formula & symmetry & method & remark & result & experiment \\
\hline
melt-quenched amorphous 58.1CaO-27.1Al$_2$O$_3$-7.9SiO$_2$-6.9MgO (mol%) & - & r²SCAN+rVV10 & a learned potential made the glass & phonon entropy S$_{ph}$ (T = 300 K) 2.10 k_B per atom; ZPVE 77.2 meV/atom & - \\
Ga$_5$In$_5$Sn & P-6m2 & DFT-r2SCAN & - & energy above the ground-state hull 103 meV/atom; crystal binding energy relative to isolated atoms 2.57 eV atom⁻¹; density of states at the Fermi energy 0.43 per eV per atom; γ$_{bare}$ 11.2 mJ/(mol K²); mass per unit volume 6.76 g/cm^3; DFT+SOC formation energy 0.105 eV atom⁻¹ & - \\
La2CoAuN & P4/mmm & DFT-r2SCAN & - & energy above the ground-state hull 109 meV/atom; crystal binding energy relative to isolated atoms 5.02 eV atom⁻¹; density of states at the Fermi energy 0.54 per eV per atom; γ$_{bare}$ 6.40 mJ/(mol K²); mass per unit volume 8.88 g/cm^3; DFT+SOC formation energy -0.871 eV atom⁻¹ & - \\
Rb4AsBr & C2/c, monoclinic & r²SCAN+rVV10 & - & energy above the ground-state hull 37 meV/atom; crystal binding energy relative to isolated atoms 2.22 eV atom⁻¹; density of states at the Fermi energy 0.04 per eV per atom; γ$_{bare}$ 0.54 mJ/(mol K²); mass per unit volume 3.04 g/cm^3 & - \\
CSbV$_2$ & P6$_3$/mmc & DFT-r2SCAN & - & energy above the ground-state hull 124 meV/atom; crystal binding energy relative to isolated atoms 5.23 eV atom⁻¹; density of states at the Fermi energy 0.43 per eV per atom; γ$_{bare}$ 4.08 mJ/(mol K²); mass per unit volume 7.18 g/cm^3; DFT+SOC formation energy -0.353 eV atom⁻¹ & - \\
Au$_8$Cu$_2$Hf & C2/m & DFT-r2SCAN & - & energy above the ground-state hull 25 meV/atom; crystal binding energy relative to isolated atoms 3.97 eV atom⁻¹; density of states at the Fermi energy 0.24 per eV per atom; γ$_{bare}$ 6.3 mJ/(mol K²); mass per unit volume 17.03 g/cm^3; DFT+SOC formation energy -0.212 eV atom⁻¹ & - \\
Co$_2$F$_2$O$_3$Te & Pnma & r²SCAN+U & - & phonon entropy at 50 K 12.0 J/(mol K); phonon entropy at 100 K 46.4 J/(mol K); phonon entropy at 200 K 121.6 J/(mol K); phonon entropy at 298 K 181.6 J/(mol K); phonon entropy at 600 K 305.6 J/(mol K); phonon entropy at 1000 K 404.0 J/(mol K) & - \\
BV$_2$ & I4/mcm & DFT-r2SCAN & - & energy above the ground-state hull 55 meV/atom; crystal binding energy relative to isolated atoms 5.79 eV atom⁻¹; density of states at the Fermi energy 0.58 per eV per atom; γ$_{bare}$ 4.11 mJ/(mol K²); mass per unit volume 6.00 g/cm^3 & - \\
AgTi & I4$_1$/amd & PBEsol+DMFT & - & electronic heat capacity coefficient 14.992 mJ/(mol K²) & - \\
FeMnTi & Imma & DFT-r2SCAN & - & crystal binding energy relative to isolated atoms 4.35 eV atom⁻¹; density of states at the Fermi energy 0.64 per eV per atom; γ$_{bare}$ 4.53 mJ/(mol K²); mass per unit volume 6.53 g/cm^3 & - \\
(O2)SnF5 & C2 & r²SCAN+rVV10 & - & phonon entropy at 50 K 31.2 J/(mol K); phonon entropy at 100 K 81.6 J/(mol K); phonon entropy at 200 K 164.8 J/(mol K); phonon entropy at 298 K 226.4 J/(mol K); phonon entropy at 600 K 349.6 J/(mol K); phonon entropy at 1000 K 446.4 J/(mol K) & - \\
AuIn$_2$Pd & P-3m1 & DFT-r2SCAN & - & energy above the ground-state hull 14 meV/atom; crystal binding energy relative to isolated atoms 3.49 eV atom⁻¹; density of states at the Fermi energy 0.39 per eV per atom; γ$_{bare}$ 3.72 mJ/(mol K²); mass per unit volume 10.4 g/cm^3; DFT+SOC formation energy -0.420 eV atom⁻¹ & - \\
Al$_4$W$_3$ & I4/mmm & DFT-r2SCAN & - & energy above the ground-state hull 113 meV/atom; crystal binding energy relative to isolated atoms 5.52 eV atom⁻¹; density of states at the Fermi energy 0.57 per eV per atom; γ$_{bare}$ 9.38 mJ/(mol K²); mass per unit volume 10.24 g/cm^3; DFT+SOC formation energy -0.037 eV atom⁻¹ & - \\
MnO$_8$PdSr$_4$ & Cmmm & r²SCAN+U & - & energy above the ground-state hull 22 meV/atom; density of states at the Fermi energy 0.12 per eV per atom; γ$_{bare}$ 3.9 mJ/(mol K²); mass per unit volume 5.69 g/cm^3 & - \\
alpha-MgO$_4$S & - & DFT-PBEsol & - & average linear thermal expansion coefficient at 300 K 12.85 ppm/°C; thermodynamic Grüneisen parameter γ$_{th}$ at 300 K 1.085; C$_p$ at 300 K 97.56 J/(mol K); entropy at 298.15 K 90.06 J/(mol K) & linear thermal expansion coefficient = 12.5 10⁻⁶/K (300 K, neutron powder diffraction); MgO4S (orthorhombic): standard entropy = 91.6 J/(mol K) (298 K); MgO4S (phase not stated): heat capacity = 96.5 J/(mol K) (298 K) \\
La$_2$PuS$_3$ & P-3m1 & DFT-r2SCAN & - & energy above the ground-state hull 9 meV/atom; crystal binding energy relative to isolated atoms 5.67 eV atom⁻¹; density of states at the Fermi energy 0.58 per eV per atom; γ$_{bare}$ 8.22 mJ/(mol K²); mass per unit volume 6.95 g/cm^3; DFT+SOC formation energy -2.320 eV atom⁻¹ & - \\
Bi$_2$CrS$_4$ & C2/m & DFT-r2SCAN & - & energy above the ground-state hull 84 meV/atom; crystal binding energy relative to isolated atoms 3.39 eV atom⁻¹; density of states at the Fermi energy 0.08 per eV per atom; γ$_{bare}$ 1.26 mJ/(mol K²); mass per unit volume 6.04 g/cm^3; DFT+SOC formation energy -0.469 eV atom⁻¹ & - \\